Compound  Space group  System  measured  Functional  Remark  Result
orthorhombic ordered BiSb0.5As1.5  Pmmn  -  -  r2SCAN+rVV10  -  electrons per atom (filled shells, Sb 5p) 2.8; band centre from the Fermi level (filled shells, Sb 5p) -3.93 eV; electrons per atom (filled shells, As 4s) 1.8; band centre from the Fermi level (filled shells, As 4s) -10.75 eV; electrons per atom (filled shells, As 4p) 3.6; band centre from the Fermi level (filled shells, As 4p) -3.03 eV
monoclinic GdNiB5O10  P21/c  -  -  r2SCAN+U  -  electrons per atom (filled shells, B 2p) 1.1; band centre from the valence band top (filled shells, B 2p) -5.40 eV; electrons per atom (filled shells, O 2p) 4.9; band centre from the valence band top (filled shells, O 2p) -3.25 eV
hexagonal Ho5Si3C  P63/mcm  -  -  r2SCAN  -  density 7.88 g/cm³; energy above competing phases 33 meV/atom; states at Fermi level 0.71 per eV per atom
hexagonal CdBr  P63/mmc  temperature: 300  -  r2SCAN+rVV10  -  lattice thermal conductivity in its best direction at 300 K by the Boltzmann equation in r2SCAN 1.65 W/(m K); mean lattice thermal conductivity with one isotope of each element at 300 K by the Boltzmann equation in r2SCAN 1.33 W/(m K); share of the heat-carrying phonons' scattering that is by four-phonon collisions at 300 K by the Boltzmann equation in r2SCAN 28.2 %; free path beyond which half of the heat is carried at 300 K by the Boltzmann equation in r2SCAN 22.8 nm; lattice thermal conductivity along a at 300 K by the Boltzmann equation in r2SCAN 1.65 W/(m K); lattice thermal conductivity along b at 300 K by the Boltzmann equation in r2SCAN 1.65 W/(m K)
hexagonal CaSn(CO3)2  P63/mmc  -  -  r2SCAN  -  volume 13.5 Å³ per atom
tetragonal LiAgCl2  P-4m2  -  -  r2SCAN  -  r2SCAN gap without the coupling 3.04 eV
Fm-3m PbSe(100) on P63/mmc SrCuAs(10-10)  -  -  -  r2SCAN+rVV10  -  work of separation 0.86 J/m²; shortest distance across 2.36 Å
monoclinic Cu7Al3  C2/m  -  -  LDA  -  density of states within about 0.2 eV of the Fermi level 0.259 states/eV per atom
monoclinic CsHSeO4 (cesium hydrogen selenate)  P21/c  CB electrons  -  r2SCAN + SOC  -  highest power factor over relaxation time (300 K) 3.1 ×10¹⁰ W/(m K² s); highest power factor over relaxation time (600 K) 8.4 ×10¹⁰ W/(m K² s); highest power factor over relaxation time (900 K) 14 ×10¹⁰ W/(m K² s)
monoclinic La12Co5Rh  C2/m  -  -  r2SCAN+rVV10  -  mean Bader charge (La) 0.78 e; mean Bader charge (Co) -1.53 e; mean Bader charge (Rh) -1.73 e
orthorhombic NbRuRhIr  Pmmm  -  -  r2SCAN  -  mean Bader basin volume (Nb) 11.6 Å³; mean Bader basin volume (Ru) 14.7 Å³; mean Bader basin volume (Rh) 14.8 Å³; mean Bader basin volume (Ir) 17.2 Å³
triclinic NdMoO4Br  P-1  H at an interstitial site (H_i), in the growth that favours it most  -  r2SCAN with HSE06 band edges  -  formation energy with Fermi level at valence band top (charge +1) -0.64 eV; formation energy with Fermi level at valence band top (charge 0) 1.38 eV; formation energy with Fermi level at valence band top (charge -1) 4.22 eV
half-Heusler TiNiSb  -  -  -  r2SCAN+rVV10  -  energy of formation -0.56 eV per atom
spinel manganese thiochromite  Fd-3m  -  -  HSE06  -  calculated band gap 2.20 eV
hexagonal BaO (barium oxide)  P63/mmc  -  BaO (Fm-3m): thermal conductivity 2.3 W/(m K) (300 K), thermal conductivity 3 W/(m K) (300 K, experimental value quoted from Landolt-Börnstein)  r2SCAN  -  lowest optical phonon at the zone centre (negative if imaginary) 78.11 cm⁻¹; lattice thermal conductivity across the c axis at 300 K 5.773 W/(m K); lattice thermal conductivity along the c axis at 300 K 8.856 W/(m K)
Ti4Nb3Pt2  -  slab cut parallel to the (10-10) plane, about 8 Å thick (on the ordered crystal's own axes)  -  PBEsol  -  density of states within about 0.2 eV of the Fermi level 0.946 states/eV per atom
NiCu5  P-3m1  (11-20) surface, 7.5 Å film  -  PBEsol  -  net moment 0.05 μB per atom
Te2SO7 (010) [Pmn21] with a HfC (100) [Fm-3m] overlayer  -  -  -  r2SCAN+rVV10  this method failed a lab check: work of separation  work of separation 0.429 J/m²
monoclinic RuOF2  P21  -  -  r2SCAN shifted to the HSE06 gap  -  calculated onset above band gap 0.07 eV; onset of direct absorption at 10 per μm 1.93 eV; direct absorption at 589 nm 12 per μm; efficiency of an ideal solar cell 0.5 μm thick by direct absorption 26.6 %
triclinic Na4TeO5  P-1  -  -  r2SCAN  -  field gradient Vzz (Te) -9.77 ×10²¹ V/m²; field gradient's asymmetry (Te) 0.81
tetragonal La2Ni4PdGa3  P-4m2  -  -  r2SCAN  -  bulk modulus 110 GPa
orthorhombic Mg4RhSn2  Cmmm  -  -  r2SCAN  -  reflectance (450 nm) 50 %; reflectance (550 nm) 50 %; reflectance (633 nm) 55 %; reflectance (650 nm) 55 %
triclinic C10H16Cl4N6Pd  P-1  -  -  r2SCAN+rVV10 shifted to the HSE06 gap  -  calculated onset above band gap 0.17 eV; onset of direct absorption at 10 per μm 4.01 eV; direct absorption at 589 nm 0.00 per μm; efficiency of an ideal solar cell 0.5 μm thick by direct absorption 6.5 %
trigonal CaCu2S2  P-3m1  Ca monovacancy (V_Ca), in the growth that favours it most  -  r2SCAN with HSE06 band edges  further charges may be stable  formation energy with Fermi level in mid gap -0.56 eV